Computed values

With r²SCAN, we obtain for actinium magnesium plutonium oxide (AcMgPuO6) [P312] a distance to the convex hull of 4 meV atom⁻¹, a cohesive energy of the solid of 5.78 eV atom⁻¹, a ρ_calc of 7.26 g/cm^3 and a DFT+SOC formation energy of -3.014 eV atom⁻¹.
Calculations on cobalt palladium tin selenide (Co2PdSn4Se12) [C2/m] with r2SCAN+rVV10 yield a distance to the convex hull of 118 meV atom⁻¹, a cohesive energy of the solid of 3.50 eV atom⁻¹, a ρ_calc of 5.88 g/cm^3 and a DFT+SOC formation energy of -0.301 eV atom⁻¹.
Calculations on aluminum technetium oxide (AlTc3O12) [R3c] with r²SCAN yield a distance to the convex hull of 0.0 meV atom⁻¹, a cohesive energy of the solid of 5.26 eV atom⁻¹ and a ρ_calc of 3.17 g/cm^3.
With r2SCAN+rVV10, we obtain for thallium barium yttrium bromide (TlBaYBr6) [P-31c] a distance to the convex hull of 74 meV atom⁻¹, a cohesive energy of the solid of 3.94 eV atom⁻¹, a ρ_calc of 4.35 g/cm^3 and a DFT+SOC formation energy of -1.934 eV atom⁻¹.
When Rb2KVF6 (elpasolite, Fm-3m) is measured, the density is 3.59 g/cm³ (powder). With r2SCAN+U, we obtain for rubidium potassium vanadium fluoride (Rb2KVF6) [P-1] a distance to the convex hull of 0.0 meV atom⁻¹ and a ρ_calc of 3.58 g/cm^3.
Calculations on Ba2Cu2F2SeTe [P4mm] with r²SCAN yield a distance to the convex hull of 7 meV atom⁻¹, a cohesive energy of the solid of 4.49 eV atom⁻¹, a ρ_calc of 6.17 g/cm^3 and a DFT+SOC formation energy of -2.186 eV atom⁻¹.
Measurements on GaSb (F-43m) find a cohesive energy of 139 kcal/mol (four-coordinate structure) and a formation enthalpy of -41.9 kJ/mol, or -0.217 eV per atom. Measurements on GaSb (sphalerite, F-43m) find a density of 5.619 g/cm³. With r2SCAN+rVV10, we obtain for GaSb [R-3m] a distance to the convex hull of 84 meV atom⁻¹, a cohesive energy of the solid of 3.04 eV atom⁻¹, a ρ_calc of 5.55 g/cm^3 and a DFT+SOC formation energy of -0.122 eV atom⁻¹.
Calculations on Li3Fe2GaO6 [P-3m1] with r2SCAN+U yield a distance to the convex hull of 32 meV atom⁻¹ and a ρ_calc of 4.57 g/cm^3.